DFT results

Rb3PtH5 [P4/mbm, #127] was studied in DFT (r2SCAN), where its effective mass of holes in the a–b plane equals 1.2 m_e and its hole effective mass along c equals 1.2 m_e. Within hybrid DFT (HSE06), Rb2NaRhCl6 [P-3m1, #164] is found to have an atomic volume of 29.5 Å³ per atom. Within DFT (r2SCAN), La4C2N5 [C2/m, #12] is found to have a C46 of 3.9 GPa. Li2AgBrCl2 [Cmc2_1, #36] was studied in DFT (r2SCAN), where its minimum lithium–chlorine bond distance d_min equals 2.36 Å, its minimum lithium–bromine bond distance d_min equals 2.54 Å and its minimum silver–chlorine bond distance d_min equals 2.60 Å. HfNiAl [P-62m, #189] was studied in DFT (r2SCAN), where its principal component of the electric field gradient at the hafnium site equals 10.4 ×10²¹ V/m², its η_Q(Hf) equals 0.46, its magnitude of e²qQ/h at the Hf site equals 847 MHz, its highest zero-field quadrupole resonance frequency of the Hf nuclei equals 178 MHz, its principal component of the electric field gradient at the aluminum site equals 0.89 ×10²¹ V/m² and its η_Q(Al) equals 0.27. Within r²SCAN with HSE06 band edges, Mn on Mg's site in diopside (CaMgSi2O6) [C2/c] (in the growth that favours it most) is found to have a midgap formation energy of -0.03 eV. The (0001) facet of zirconium disulfide [R-3m, #166] (S-terminated, with Zr, S and S beneath, from the bulk band edges) was studied in r²SCAN+rVV10, where its surface ionisation energy equals 6.60 eV. Experiment gives ZrS2 (P-3m1) a surface ionisation energy of 6.9 eV (single crystal, (001) face, photoemission threshold). Within r²SCAN+rVV10, LaTaS4 [I4_1/amd, #141] is found to have a modulus of rigidity (G) of 15.8 GPa, an E of 43.3 GPa, a ν of 0.37, a crystal density of 4.42 g/cc, a bulk modulus B of 55.0 GPa and an A^U of 8.5. Li2CrV(P2O7)2 [P1, #1] was studied in r²SCAN+U, where its enthalpy of formation equals -2.56 eV per atom. Within DFT (r2SCAN), ordered AgGa0.5Al0.5 [Pmm2, #25] is found to have a minimum silver–gallium bond distance d_min of 2.77 Å and a minimum silver–aluminum bond distance d_min of 2.78 Å. Within DFT (r2SCAN), Pb on the Sb site (Pb_Sb) in Zr5FeSb3 [P6_3/mcm, #193] (1 in 12) is found to have a density of states within about 0.4 eV of the Fermi energy of 0.608 states/eV per atom, a spin polarisation in the vicinity of the Fermi level of 6.06 %, a total magnetic moment per cell of 6.396 Bohr magnetons and a largest local magnetic moment (spin contribution) of 2.459 Bohr magnetons. Within DFT (r2SCAN), ordered Cs0.5Na0.5GeF3 [Pm, #6] is found to have an atomic volume of 23.2 Å³ per atom. NbW8 [I4/mmm, #139] was studied in WC, where its density of states within about 0.2 eV of the Fermi energy equals 0.426 states/eV per atom. YPt4In [F-43m] was studied in DFT (r2SCAN), where its imaginary dielectric function ε_2 (interband only) at 0.5 eV equals 89, its imaginary dielectric function ε_2 (interband only) at 0.75 eV equals 35, its imaginary dielectric function ε_2 (interband only) at 1 eV equals 29, its imaginary dielectric function ε_2 (interband only) at 1.25 eV equals 27, its imaginary dielectric function ε_2 (interband only) at 1.5 eV equals 28 and its imaginary dielectric function ε_2 (interband only) at 2 eV equals 27. Ca4CdSe5 [R-3m, #166] was studied in r²SCAN+rVV10, where its m_e* (∥ ab) equals 0.48 m_e and its effective mass of electrons along the crystallographic c axis equals 0.57 m_e. Within hybrid DFT (HSE06), CaZn2BiSb [P3m1] is found to have a calculated bandgap of 0.00 eV. NdCu9Al2 [I41/amd] was studied in DFT (r2SCAN), where its plasma energy equals 4.29 eV, its RMS Fermi velocity equals 4.36 ×10⁵ m/s, its ρ_0λ product equals 12.9 ×10⁻¹⁶ Ω m², its minimum plasma frequency equals 4.27 eV, its plasma frequency along the direction where it is highest equals 4.31 eV and its resistivity–mean free path product along the best axis equals 12.5 ×10⁻¹⁶ Ω m². Sr2Sn2As2P [C2/m, #12] was studied in r²SCAN+rVV10, where its Fermi-level density of states equals 0.20 per eV per atom. C17H13N3O [P-1, #2] was studied in r²SCAN + spin-orbit coupling, where its E_g (r2SCAN+SOC) equals 2.35 eV. Within DFT (r2SCAN), Cu2TiSe3 [C2/m, #12] is found to have a convex hull distance ΔE_hull of 0.0 meV/atom, an atomisation energy per atom of 4.11 eV per atom and a crystal density of 5.83 g/cc. Within DFT (r2SCAN), La3Pd4Si2 [C2/m] is found to have a lanthanum 5d density of states at the Fermi energy per eV per lanthanum atom of 0.95, a lanthanum 4f density of states at the Fermi energy per eV per lanthanum atom of 0.10, a palladium 4d density of states at the Fermi energy per eV per palladium atom of 0.28 and a silicon 3p density of states at the Fermi energy per eV per silicon atom of 0.82. Within SCAN+rVV10, Ti [P6/mmm] is found to have a density of states within about 0.2 eV of the Fermi energy of 0.869 states/eV per atom and an average electron speed at the Fermi level of 2.182 10⁵ m/s. Within DFT-PBEsol, SnGeSi [P3m1] (+2% biaxial strain in the (0001) plane) is found to have a lowest zone-center optical phonon frequency (negative if imaginary) of 43.51 cm^-1. Within DFT (r2SCAN), the Ge–V antisite pair in V2GeC [P6_3/mmc, #194] (charge: 0) is found to have a ΔE for site exchange of a nearby atom pair of 4.58 eV.